First-principles data

film of amorphous Ga0.6Ge0.4O1.7 on GaN by r²SCAN with hybrid band edges (remark: a learned potential made the glass; this method failed a lab check: barrier for electrons) -> conduction-edge offset (insulator minus the semiconductor) 0.851 eV
Pd2Au5In (Pbam, No. 55) by r2SCAN meta-GGA -> total DOS at the Fermi energy calculated with SOC 0.26 per eV per atom
Ho4Rh7Ge6 (Im-3m, No. 229) by r2SCAN meta-GGA -> 450 nm reflectance 45 %, 550 nm reflectance 56 %, 633 nm reflectance 56 %, 650 nm reflectance 56 %
Mn2Fe3In4 (P-3m1, No. 164), under 12 GPa by DFT (PBEsol) -> magnetization M 1.29 μB/atom
ZnGaPS (R3m, No. 160) by AFQMC on cohesion (against r²SCAN+rVV10) -> ΔE_coh (AFQMC − DFT) -0.09 eV per atom
Hf4TaW3Si4 (I-42m, No. 121), under biaxial strain of -0.75% in the (001) plane by DFT (PBEsol) -> cell volume per atom 16.6 Å³ per atom
CaNiGe (P4/nmm, No. 129) by WC -> ΔHf -0.57 eV per atom
Cs2InTiBr6 (C2/m, No. 12) by r²SCAN+U+rVV10 shifted to the HSE06 gap -> RI at 589 nm (along a) 2.00, refractive index nb at 589 nm 2.01, refractive index n for 589 nm light polarised normal to (001) 2.16
FrRb2At3 (P-3m1, No. 164) by r²SCAN+rVV10 -> electron DOS effective mass 0.28 m_0, effective density of states for electrons at room temperature 3.7e+18 cm⁻³, splitting between the lowest and second-lowest conduction bands 1.32 eV, mh* 2.5 m_0, density-of-states mass md* for holes 3.6 m_0, effective valence band density of states (300 K) 1.7e+20 cm⁻³
Be6Al4Si8C11N4 (P3m1, No. 156) by Slack's formula on r²SCAN+rVV10's elastic constants -> Slack-model lattice thermal conductivity κL at room temperature 46.1 W/m·K
wurtzite ZnTe (P63mc), +1.5% uniaxial strain along [11-20] by DFT (PBEsol) -> lowest zone-center optical phonon frequency (negative if imaginary) 43.87 cm^-1, average lattice thermal conductivity at room temperature 16.55 W/m·K, κL perpendicular to c at room temperature 16.41 W/m·K, κL along the c axis at room temperature 16.82 W/m·K, isotropic average of the lattice thermal conductivity tensor at room temperature in the absence of isotopic disorder 17.13 W/m·K; vs experiment: unstrained ZnTe (F-43m): thermal conductivity 18 W/(m K) (300 K), thermal conductivity 0.18 W/(cm K) (300 K, lattice part); unstrained ZnTe (cubic, F-43m): thermal conductivity 0.18 W/(cm K), or 18 W/(m K) (300 K)
NbP2S8 (P-4n2, No. 118), (101) slab, top layer half a layer of S, then S, from the bulk band edges by HSE06 hybrid DFT -> surface electron affinity 3.96 eV
MgNiW2O8 (P1), at 600 K by r²SCAN+U -> frequency at 50% cumulative lattice thermal conductivity 58 cm^-1, frequency at 90% cumulative lattice thermal conductivity 254 cm^-1
Ba2In2Bi2As (C2/m, No. 12) by r²SCAN+rVV10 -> centre of gravity of the occupied As 4p states with respect to the Fermi energy -2.14 eV
Lu2O3 (lutetia) (Ia-3, No. 206) by r2SCAN meta-GGA -> compression modulus 163 GPa; vs experiment: bulk modulus 139.74 GPa (Mn2O3 type, polycrystal, 293 K, adiabatic, 96% dense, resonance)
LiScTi2O6 (R3, No. 146) by r2SCAN meta-GGA -> cell volume per atom 10.4 Å³ per atom
potassium electro-sodalite (K4Al3Si3O12), for T = 600 K by r2SCAN meta-GGA -> median mean free path of heat-carrying phonons 7.8 nm, median velocity of the phonons responsible for heat conduction 3.3 km s⁻¹, median heat-carrier lifetime 2.0 ps
Na7O2(PO4) (Ibam) by r2SCAN meta-GGA -> ⟨q_Bader⟩(Na) 0.85 e, ⟨q_Bader⟩(P) 3.83 e, ⟨q_Bader⟩(O) -1.63 e
amorphous Hf69Sr31 oxide by r²SCAN+rVV10 (remark: a learned potential made the glass) -> κ_min (Cahill-Pohl, 300 K) 0.78 W/m·K, high-temperature minimum thermal conductivity (Cahill model) 0.84 W/m·K, longitudinal sound velocity 4.31 km s⁻¹, transverse sound velocity vt 2.29 km s⁻¹
MnCoCuGa (F-43m, No. 216) by r2SCAN meta-GGA -> magnetization M 1.34 μB/atom
MgBe2Te3 (Cc, No. 9) by the RPA on formation and cohesion (on r²SCAN's orbitals) -> RPA atomization energy per atom 3.10 eV per atom, random-phase-approximation (RPA) formation energy -0.70 eV per atom
amorphous Si22C64N14 (density 2.626 g/cm³) by r²SCAN+rVV10 (remark: a learned potential made the glass; this method failed its lab check; its conductivities tend to be low) -> diffuson thermal conductivity (Allen-Feldman) at room temperature 1.39 W/m·K, thermal diffusivity D at room temperature 0.713 mm²/s
InRhTeO6 (P-31c, No. 163) by r2SCAN meta-GGA -> electron effective mass 0.38 m_0
C38H16Cl8O4S4 (P-1, No. 2) by r²SCAN+rVV10 -> energy above the hull (EAH) 298 meV per atom, cohesive energy of the solid 5.26 eV per atom, density 1.80 g/cm3